Computed values

r²SCAN+rVV10 with HSE06 band edges run on Cs2LiScCl6 (R-3m) (remark: only lower bounds) finished: p-type pinning energy E_pin(p) − E_VBM = 0.37 eV, depth of the n-type pinning level below EC = 0.12 eV
r²SCAN+rVV10 run on RuP4O11 (P-1) finished: shear modulus μ = 34 GPa, Young's modulus E = 78 GPa
r²SCAN+rVV10 run on Y3AsTe2 (Immm) finished: unscreened Drude plasma frequency ħω_p = 4.22 eV, smallest principal value of unscreened ħω_p = 2.86 eV, energy of the lowest-lying plasmon = 1.76 eV, width of the transparency window above the plasmon = 0.00 eV, solar absorptivity of the opaque material = 58 %, T_lum (film thickness 10 nm) = 67 %
r²SCAN run on Ca2Ge7O16 (P-4b2) finished: ordinary index of refraction no (E ⊥ c) = 1.817, refractive index nc (E ∥ c) = 1.815
r²SCAN run on CaLa2YS4 (P2/m) finished: imaginary part of the dielectric constant due to interband transitions at 3 eV = 1.3, imaginary part of the dielectric constant due to interband transitions at 5 eV = 4.2
PET-OMat-S (machine-learned potential) run on TiIrCoAl (P4mm), Cu substituting for Ir, 1 in 8 finished: ΔE_sub = 1.39 eV
HSE06 run on Tl2Pt5S6 (P21/c) finished: calculated minimum direct band gap = 1.92 eV, calculated band gap with SOC = 1.50 eV, calculated minimum vertical band gap in the presence of SOC = 1.65 eV
r²SCAN+rVV10 run on gold cyanide (AuCN) (P6mm), at 300 K finished: third-order force as a percentage of the second-order force for classical thermal displacements = 16, percentage of the inverse lifetime of heat-carrying phonons due to four-phonon collisions = 30, percent of lattice heat conduction due to interband phonon tunneling = 1
r²SCAN+rVV10 run on rubidium pentasulfide (Rb2S5) (P212121), (0 0 1) face, S termination above RbS, from the bulk band edges finished: CBM depth below vacuum = 2.79 eV
r²SCAN+rVV10 run on As0.467Sb1.533Te3 (R-3m), random solid solution finished: atomic volume = 31.9 Å³/atom
r²SCAN run on SrAg2Sn2 (C2/m) finished: atomic volume = 25.7 Å³/atom; vs observed: SrAg2Sn2 (I4/mmm): volume 25.58 Å³/atom (diffraction)
HSE12+SOC run on Ca3MgN (Pm-3m) (remark: without LO-TO splitting) finished: maximum zone-center phonon frequency (no LO-TO splitting) = 274 cm^-1
r²SCAN run on C15 LaMg2 finished: D(EF) = 0.74 per eV per atom
HSE06 run on C6H8AgBrN2 (P21/c) finished: calculated minimum direct band gap = 3.74 eV, calculated band gap with SOC = 3.72 eV
r²SCAN run on yttrium aluminium monoclinic (YAM), small electron polaron (remark: the carrier may be free) finished: energy gain of the trapped state over the delocalized state = 0.42 eV, level position below the CBM = 2.20 eV, lattice deformation energy = 1.78 eV
r²SCAN run on V3PN (Cmcm) finished: N rms displacement from equilibrium along a, ⟨u_a²⟩^(1/2), at 298 K = 0.065 Å, RMS atomic displacement (N, b axis, 298 K) = 0.063 Å, rms displacement of N along c at 298 K = 0.065 Å
optPBE-vdW run on Sr2CuFeO3Se (P4/nmm) finished: DOS near EF (about ±0.4 eV) = 0.409 states/eV per atom, electron spin polarization in an energy window around EF = -63.30 %, maximum local spin moment = 3.391 Bohr magnetons; vs observed: ordered moment 4.07 μB (for Fe, 1.5 K, neutron powder diffraction)
r²SCAN run on Ti2Ir2Cu2GaAl (P-4m2) finished: B0 = 195 GPa
r²SCAN run on MnCoPdGa (F-43m) finished: saturation magnetisation μ_0M_s = 1.14 T, electron spin polarisation at εF = 36 %
PBEsol run on Rb2TeO2F4 (C2/m) (remark: without LO-TO splitting) finished: maximum zone-center phonon frequency (no LO-TO splitting) = 812 cm^-1
r²SCAN+rVV10 with HSE06 band edges run on CdAlSbTe (R3m), Si on Al's site, in the growth that favours it most finished: formation energy E_f of the defect with charge +1 for a Fermi level at the top of the valence band = 0.17 eV, formation energy E_f of the defect with charge 0 for a Fermi level at the top of the valence band = 1.64 eV, formation energy E_f of the defect with charge -1 for a Fermi level at the top of the valence band = 3.15 eV, formation energy E_f of the defect with charge -2 for a Fermi level at the top of the valence band = 5.51 eV
r²SCAN run on In2AsP(110)–ZrRu2 interface finished: specific interfacial energy = 0.24 J/m2
r²SCAN run on Sc4CuS2 (Cmcm) finished: unscreened plasma frequency = 2.27 eV, rms electron group velocity at EF = 2.97 ×10⁵ m/s, ρ0 × λ = 30.5 ×10⁻¹⁶ Ω m², smallest intraband plasma frequency = 1.70 eV, ωp,max = 3.10 eV, product of bulk resistivity and mean free path (ρ0λ) along the optimal axis = 17.9 ×10⁻¹⁶ Ω m²
r²SCAN run on NbFe4Rh (F-43m) finished: logarithmic volume derivative of the magnetic moment = 0.97, bulk modulus = 184 GPa